Calculated properties

At the r²SCAN+U level, triclinic AsCu2FeO6 [P1, triclinic] shows a B/G of 2.69, a longitudinal wave velocity of 6.72 km/s, a transverse sound velocity of 3.35 km/s, a Debye velocity of 3.76 km/s, a Θ_D of 522 K and an amorphous limit of the lattice thermal conductivity of 1.6 W/mK.
At the r²SCAN+rVV10 level, C11H18N2Sn [P-1] shows a B/G of 2.05, a longitudinal wave velocity of 3.37 km/s, a transverse sound velocity of 1.83 km/s, a Debye velocity of 2.04 km/s, a Θ_D of 295 K and an amorphous limit of the lattice thermal conductivity of 0.92 W/mK.
At the DFT-r2SCAN level, tetragonal AgAlGa2Sr [I-4m2, tetragonal] (remark: metallic, and in good metals electrons carry most of the heat) shows a B/G of 1.65, a longitudinal wave velocity of 4.50 km/s, a transverse sound velocity of 2.61 km/s, a Debye velocity of 2.90 km/s, a Θ_D of 312 K and an amorphous limit of the lattice thermal conductivity of 0.71 W/mK.
At the DFT-r2SCAN level, monoclinic Ga2S2Se [Cc, monoclinic] shows a B/G of 1.41, a longitudinal wave velocity of 4.19 km/s, a transverse sound velocity of 2.53 km/s, a Debye velocity of 2.79 km/s, a Θ_D of 292 K and an amorphous limit of the lattice thermal conductivity of 0.64 W/mK.
At the DFT-r2SCAN level, Ca2Pt5Ga4 [Fmmm] (remark: metallic, and in good metals electrons carry most of the heat) shows a B/G of 2.27, a longitudinal wave velocity of 4.22 km/s, a transverse sound velocity of 2.22 km/s, a Debye velocity of 2.49 km/s, a Θ_D of 278 K and an amorphous limit of the lattice thermal conductivity of 0.68 W/mK.
At the DFT-r2SCAN level, orthorhombic PtSc2Si3 [Fmmm, orthorhombic] (remark: metallic, and in good metals electrons carry most of the heat) shows a B/G of 1.88, a longitudinal wave velocity of 5.96 km/s, a transverse sound velocity of 3.32 km/s, a Debye velocity of 3.70 km/s, a Θ_D of 426 K and an amorphous limit of the lattice thermal conductivity of 1.0 W/mK.
According to r²SCAN+U, tetragonal MnNbO6Sr2 [I4/m, tetragonal] has a B/G of 1.97, a longitudinal wave velocity of 6.87 km/s, a transverse sound velocity of 3.78 km/s, a Debye velocity of 4.22 km/s, a Θ_D of 541 K and an amorphous limit of the lattice thermal conductivity of 1.5 W/mK.
According to DFT-r2SCAN, orthorhombic Er2NiSn6 [Cmmm, orthorhombic] (remark: metallic, and in good metals electrons carry most of the heat) has a B/G of 1.58, a longitudinal wave velocity of 3.91 km/s, a transverse sound velocity of 2.29 km/s, a Debye velocity of 2.54 km/s, a Θ_D of 263 K and an amorphous limit of the lattice thermal conductivity of 0.57 W/mK.
According to DFT-r2SCAN, rhombohedral GdO3Sc [R-3, rhombohedral] has a B/G of 2.41, a longitudinal wave velocity of 6.30 km/s, a transverse sound velocity of 3.26 km/s, a Debye velocity of 3.65 km/s, a Θ_D of 457 K and an amorphous limit of the lattice thermal conductivity of 1.3 W/mK. In experiments on GdO3Sc (Pnma), the longitudinal speed of sound is 6.57 km/s (averaged as for a polycrystal, from the elastic constants) and the transverse speed of sound is 3.554 km/s.
At the DFT-r2SCAN level, Co2PdAl3 [P4/mmm] (remark: metallic, and in good metals electrons carry most of the heat) shows a B/G of 1.77, a longitudinal wave velocity of 6.69 km/s, a transverse sound velocity of 3.80 km/s, a Debye velocity of 4.22 km/s, a Θ_D of 543 K and an amorphous limit of the lattice thermal conductivity of 1.5 W/mK.
At the DFT-r2SCAN level, hexagonal GdInRh [P-62m, hexagonal] (remark: metallic, and in good metals electrons carry most of the heat) shows a B/G of 3.28, a longitudinal wave velocity of 3.89 km/s, a transverse sound velocity of 1.81 km/s, a Debye velocity of 2.04 km/s, a Θ_D of 218 K and an amorphous limit of the lattice thermal conductivity of 0.54 W/mK.
According to DFT-r2SCAN, orthorhombic IrPdTi [Cmcm, orthorhombic] (remark: metallic, and in good metals electrons carry most of the heat) has a B/G of 2.95, a longitudinal wave velocity of 5.09 km/s, a transverse sound velocity of 2.46 km/s, a Debye velocity of 2.77 km/s, a Θ_D of 336 K and an amorphous limit of the lattice thermal conductivity of 0.93 W/mK.
According to DFT-r2SCAN, orthorhombic AlCaF5 [Immm, orthorhombic] has a B/G of 2.29, a longitudinal wave velocity of 7.05 km/s, a transverse sound velocity of 3.70 km/s, a Debye velocity of 4.14 km/s, a Θ_D of 519 K and an amorphous limit of the lattice thermal conductivity of 1.4 W/mK.
At the r²SCAN+U level, tetragonal Mn2O6Sr3 [I4/mmm, tetragonal] shows a B/G of 1.62, a longitudinal wave velocity of 6.65 km/s, a transverse sound velocity of 3.87 km/s, a Debye velocity of 4.30 km/s, a Θ_D of 538 K and an amorphous limit of the lattice thermal conductivity of 1.4 W/mK.
At the DFT-r2SCAN level, monoclinic MgN3O9 [Cc, monoclinic] shows a B/G of 1.59, a longitudinal wave velocity of 2.83 km/s, a transverse sound velocity of 1.65 km/s, a Debye velocity of 1.83 km/s, a Θ_D of 229 K and an amorphous limit of the lattice thermal conductivity of 0.60 W/mK.
At the DFT-r2SCAN level, orthorhombic RhTaV2 [Ama2, orthorhombic] (remark: metallic, and in good metals electrons carry most of the heat) shows a B/G of 2.08, a longitudinal wave velocity of 5.90 km/s, a transverse sound velocity of 3.19 km/s, a Debye velocity of 3.56 km/s, a Θ_D of 434 K and an amorphous limit of the lattice thermal conductivity of 1.1 W/mK.